| Formula | Symmetry | Method | Remark | Result | measured |
|---|---|---|---|---|---|
| sodium chromate(VI) (Na₂CrO₄) | #63 | DFT (r2SCAN) | - | highest phonon frequency 1012 cm-1; highest longitudinal phonon frequency at gamma 1012 cm-1; mean phonon frequency 358 cm-1; Debye temperature of the mean phonon frequency 688 K; widest phonon gap 450 cm-1; zero point energy 66.7 meV/atom | - |
| neodymium tin oxide (Nd₂Sn₂O₇) | #227 | DFT (r2SCAN) | - | highest phonon frequency 725 cm-1; mean phonon frequency 336 cm-1; Debye temperature of the mean phonon frequency 645 K; widest phonon gap 29 cm-1; zero point energy 62.5 meV/atom; isochoric specific heat at 298 K 0.338 J/(g K) | - |
| Ba | Im-3m | DFT (r2SCAN) | - | highest phonon frequency 74 cm-1; mean phonon frequency 50 cm-1; Debye temperature of the mean phonon frequency 96 K; widest phonon gap 0 cm-1; zero point energy 9.3 meV/atom; isochoric specific heat at 298 K 0.181 J/(g K) | Debye temperature = 110 K (compiled low-temperature limit) |
| ordered SnTe₀.₂₅Se₀.₅S₀.₂₅ | #10 | r2SCAN+rVV10 | has imaginary modes; may be too low, without LO-TO splitting | highest phonon frequency 185 cm-1 | - |
| Li1 N2 U1 | #141 | DFT (r2SCAN) | - | highest phonon frequency 718 cm-1; highest longitudinal phonon frequency at gamma 705 cm-1; mean phonon frequency 316 cm-1; Debye temperature of the mean phonon frequency 605 K; widest phonon gap 20 cm-1; zero point energy 58.7 meV/atom | - |
| Sr2MgBi2 | Cmc21 | r2SCAN+rVV10 | - | highest phonon frequency 258 cm-1; highest longitudinal phonon frequency at gamma 248 cm-1; mean phonon frequency 109 cm-1; Debye temperature of the mean phonon frequency 209 K; widest phonon gap 23 cm-1; zero point energy 20.3 meV/atom | - |
| Ag1 Cu4 F7 | #44 | DFT (r2SCAN) | - | highest phonon frequency 582 cm-1; highest longitudinal phonon frequency at gamma 582 cm-1; mean phonon frequency 225 cm-1; Debye temperature of the mean phonon frequency 431 K; widest phonon gap 19 cm-1; zero point energy 41.8 meV/atom | - |
| Al4 Cd1 P4 Se1 | #160 | DFT (r2SCAN) | - | highest phonon frequency 481 cm-1; highest longitudinal phonon frequency at gamma 480 cm-1; mean phonon frequency 268 cm-1; Debye temperature of the mean phonon frequency 514 K; zero point energy 49.8 meV/atom | - |
| S6 Sr3 U1 | #167 | r2SCAN+rVV10 | - | highest phonon frequency 377 cm-1; mean phonon frequency 171 cm-1; Debye temperature of the mean phonon frequency 328 K; widest phonon gap 63 cm-1; zero point energy 31.8 meV/atom; isochoric specific heat at 298 K 0.336 J/(g K) | - |
| Ba1 Li2 Mg1 O8 P2 | #147 | DFT (r2SCAN) | - | highest phonon frequency 1112 cm-1; highest longitudinal phonon frequency at gamma 1112 cm-1; mean phonon frequency 465 cm-1; Debye temperature of the mean phonon frequency 893 K; widest phonon gap 320 cm-1; zero point energy 86.5 meV/atom | - |
| Cu1 Ge2 Zr1 | #129 | DFT (r2SCAN) | - | highest phonon frequency 260 cm-1; mean phonon frequency 165 cm-1; Debye temperature of the mean phonon frequency 317 K; widest phonon gap 0 cm-1; zero point energy 30.7 meV/atom; isochoric specific heat at 298 K 0.314 J/(g K) | - |
| β-tungsten monoboride | #63 | DFT (r2SCAN) | - | highest phonon frequency 717 cm-1; mean phonon frequency 365 cm-1; Debye temperature of the mean phonon frequency 700 K; widest phonon gap 252 cm-1; zero point energy 67.8 meV/atom; isochoric specific heat at 298 K 0.192 J/(g K) | WB (I41/amd): Debye temperature = 391 K (calorimetric, low-temperature specific heat) |